Calculated properties

compound; symmetry; system; measured; functional; remark; V/N [Å³/atom]
TiTaCu2; P-6m2; -; -; DFT (PBE); -; 15.2
Ba7Mg26P7; P4/mmm; -; -; DFT (PBEsol); -; 26.2
GaP; -; under 1.5 GPa; GaP (F-43m) at ambient pressure: volume = 20.24 Å³/atom (diffraction); DFT (r2SCAN); -; 20.2
Ir2Rh3NiAl6; Pmmm; -; -; SevenNet-l3i5 (machine-learned potential); -; 13.4
LiGa3; I4/mmm; -; -; DFT (PBE); -; 16.9
Re2Se3Te; P3m1; -; -; PBE+D3(BJ); doubtful; 20.5
CsPb2F5; I4/mmm; -; -; r2SCAN+rVV10; -; 18.6
CsRb3Br4; Pm-3m; -; -; PET-OMAD-S (machine-learned potential); -; 41.9
CaCl2F8; P4/mcc; -; -; PBE0; -; 16.5
GaAl2N3; P-3m1; -; -; DFT (PBEsol); -; 8.7
CsMgFeTe3; Cmcm; -; -; hybrid DFT (HSE06); -; 35.5
RaPbHf2S6; R3; -; -; r2SCAN+rVV10; -; 24.4
CdZnS2; R3m; -; -; DFT (PBE); -; 22.9
BiF3; Imm2; -; BiF3 (Fm-3m): volume = 12.09 Å³/atom (295 K, diffraction); vdW-DF-cx; -; 14.4
Li2MgSiO4; I-42m; -; Li2MgSiO4 (P21/c): volume = 10.51 Å³/atom (diffraction); DFT (r2SCAN); -; 10.1
Na2SnTeO6; R-3; -; Na2SnTeO6 (P21/c): volume = 11.35 Å³/atom (diffraction); hybrid DFT (HSE06); -; 11.5